AM05 predicts that Pt₃Ni₂Au [P4/mmm, #123] (under 7.5 GPa) has a density of states within about 0.2 eV of the Fermi energy of 1.294 states/eV per atom, a degree of spin polarisation around EF of -31.88 % and a maximum local spin moment of 0.643 μB.

r2SCAN+rVV10 gives alpha-cesium chloride a pressure coefficient of the highest-frequency mode of 13.6 cm-1/GPa, a −∂ln ν/∂ln V for the topmost phonon mode of 2.70, a minimum Grüneisen coefficient of vibrational modes with wavenumbers of at least 50 cm-1 of 2.7 and a bulk modulus (K) of 21 GPa. As measured, CsCl (Pm-3m) has a bulk modulus of 18.22 GPa (CsCl type, single crystal, 286 K, adiabatic, ultrasonic pulse).

r2SCAN+rVV10 gives ordered HgTe₀.₅Se₀.₂₅S₀.₂₅ [I4̄2m, #121] a S NQCC (absolute value) of 3.79 MHz and a highest S NQR frequency of 1.90 MHz.

DFT-PBEsol gives Lu₃SnC [Pm3̄m, #221] (fixed Sc₃SnC cell) an electron-phonon coupling constant λ of 0.223 and an electron mean free path at 300 K of 9.794 nm.

PBE0 predicts that a complex of an Al substitutional on Zn and a Ga substitutional on Zn in zincite (zinc oxide) has an E_bind for (Al_Zn-Ga_Zn)[2+] from Al_Zn[+] + Ga_Zn[+] (energy released on pairing) of -0.59 eV.

r2SCAN with HSE06 band edges gives a C substitutional on N in Zn₂VN₃ [Cmc2₁, #36] (4a site (0, 0.35, 0.85), in equilibrium with the host's decomposition products) a formation energy ΔEf with the Fermi level at the center of the bandgap of 2.90 eV.

HSE06 with r2SCAN's spin-orbit shift predicts that monolayer In2Se3-tet stacked on monolayer PtS₂ has a calculated energy gap of PtS₂ of 2.62 eV and a calculated energy gap of In₂Se₃-tet of 1.50 eV.

r2SCAN+rVV10 predicts that ordered Hg₀.₅Zn₀.₅S [P4̄m2, #115] has a mean atomic volume of 22 Å³ per atom.

PBEsol ΔSCF, scaled to measurement predicts that Gd(SO4)F [P21/c] has an estimated lowest 4f→5d absorption energy of Ce³⁺ of 4.65 eV.

DFT-r2SCAN predicts that NiCo₂Se₄ [Fd3̄m, #227] has a η of the EFG at Se of 0.00.

DFT-r2SCAN predicts that Nb2P4O15 [P21] (remark: signs depend on the cell's orientation) has an ionic contribution to the electro-optic coefficient r22 of 0.39 pm/V, an ionic contribution to the electro-optic coefficient r63 of -0.40 pm/V, an ionic contribution to the electro-optic coefficient r43 of 0.03 pm/V, an ionic contribution to the electro-optic coefficient r61 of 0.15 pm/V, an ionic contribution to the electro-optic coefficient r32 of -0.02 pm/V and an ionic contribution to the electro-optic coefficient r52 of -0.06 pm/V.

r2SCAN+rVV10 with HSE06 band edges predicts that Sb on Te's site in BaTe2 [I4/mcm] has a PL band width W(300 K) for electron capture by the 0 state of 0.29 eV.